[measured] CdTe (F-43m, 8 atoms per cell): cell volume = 272.6 Å³
[measured] C8S3N4 (P21/c, Z = 4, 150 K, diffraction): cell volume = 955.2 Å³
[measured] CaMn3V4O12 (cubic AA'3B4O12-type perovskite, Im-3, 40 atoms per cell): cell volume = 406.4 Å³
[measured] BiClO (P4/nmm, Z = 2, diffraction): cell volume = 111.5 Å³
[measured] CeCrGe3 (hexagonal perovskite, P63/mmc, Z = 2, 295 K, neutron powder diffraction): cell volume = 186.5 Å³
[measured] H13PtC6SNCl2O2 (P-1, Z = 2, 296 K, diffraction): cell volume = 593.1 Å³
[measured] La2O2S (Ce2O2S type, P-3m1, 5 atoms per cell): cell volume = 97.39 Å³
[measured] Ce15B8N25 (R-3c, hexagonal axes, 288 atoms per cell, diffraction): cell volume = 3852 Å³
[measured] Ce2Zn17 (R-3m, hexagonal axes, Z = 3, diffraction): cell volume = 950.8 Å³
[measured] LiPd (P-6m2, 2 atoms per cell, diffraction): cell volume = 27.7 Å³
[measured] BaTiO3 (tetragonal perovskite, P4mm, Z = 1, 300 K, high-resolution XRD): cell volume = 64.35 Å³
[measured] YSi2 (AlB2 type, P6/mmm, 3 atoms per cell): cell volume = 53.14 Å³